Computed values

1. Ga4GeSb2Te in I-42m, temperature: 300, grain: 2: HSE06 hybrid DFT maximum directional lattice thermal conductivity κ_lat at T = 300 K (BTE with HSE06 force constants) 13.51 W/(m·K), average lattice thermal conductivity without isotope scattering at 300 K from the Boltzmann transport equation using HSE06 13.31 W/(m·K), fraction of the scattering of heat-carrying phonons arising from four-phonon (4ph) processes in an HSE06 Boltzmann transport calculation at 300 K 10.3 %, HSE06 BTE mean free path Λ_50 at 50% thermal conductivity accumulation at 300 K 128.0 nm, BTE-calculated a-axis lattice thermal conductivity κ_L at T = 300 K at the HSE06 level 13.51 W/(m·K), lattice thermal conductivity along the b axis at 300 K from the Boltzmann transport equation with HSE06 13.51 W/(m·K)
2. scheelite-type calcium molybdate, temperature: 300: HSE06 hybrid DFT maximum directional lattice thermal conductivity κ_lat at T = 300 K (BTE with HSE06 force constants) 3.01 W/(m·K), average lattice thermal conductivity without isotope scattering at 300 K from the Boltzmann transport equation using HSE06 2.94 W/(m·K), fraction of the scattering of heat-carrying phonons arising from four-phonon (4ph) processes in an HSE06 Boltzmann transport calculation at 300 K 7.5 %, HSE06 BTE mean free path Λ_50 at 50% thermal conductivity accumulation at 300 K 9.3 nm, BTE-calculated a-axis lattice thermal conductivity κ_L at T = 300 K at the HSE06 level 3.01 W/(m·K), lattice thermal conductivity along the b axis at 300 K from the Boltzmann transport equation with HSE06 3.01 W/(m·K) [experiment: thermal conductivity = 3.95 W/(m K) (in the basal plane, 295 K, quoted from Flournoy and Brixner 1965)]
3. ordered Cs₁.₅K₀.₅HfO₃ in Pmc2₁: HSE06 hybrid DFT maximum directional lattice thermal conductivity κ_lat at T = 300 K (BTE with HSE06 force constants) 1.47 W/(m·K)
4. CN in Pnnm: HSE06 hybrid DFT maximum directional lattice thermal conductivity κ_lat at T = 300 K (BTE with HSE06 force constants) 962.71 W/(m·K)
5. HfZr₂O₃ in P6̄2m, temperature: 300: HSE06 hybrid DFT (remark: k-mesh untested) maximum directional lattice thermal conductivity κ_lat at T = 300 K (BTE with HSE06 force constants) 24.86 W/(m·K), average lattice thermal conductivity without isotope scattering at 300 K from the Boltzmann transport equation using HSE06 24.48 W/(m·K), BTE-calculated a-axis lattice thermal conductivity κ_L at T = 300 K at the HSE06 level 24.86 W/(m·K), lattice thermal conductivity along the b axis at 300 K from the Boltzmann transport equation with HSE06 24.86 W/(m·K), κ_L along c at 300 K (HSE06, phonon BTE) 18.94 W/(m·K)
6. Sr₃Cr₂O₅ in Immm, temperature: 300: HSE06 hybrid DFT (remark: without scattering by spins) maximum directional lattice thermal conductivity κ_lat at T = 300 K (BTE with HSE06 force constants) 9.06 W/(m·K), average lattice thermal conductivity without isotope scattering at 300 K from the Boltzmann transport equation using HSE06 7.09 W/(m·K), BTE-calculated a-axis lattice thermal conductivity κ_L at T = 300 K at the HSE06 level 6.14 W/(m·K), lattice thermal conductivity along the b axis at 300 K from the Boltzmann transport equation with HSE06 9.06 W/(m·K), κ_L along c at 300 K (HSE06, phonon BTE) 5.99 W/(m·K)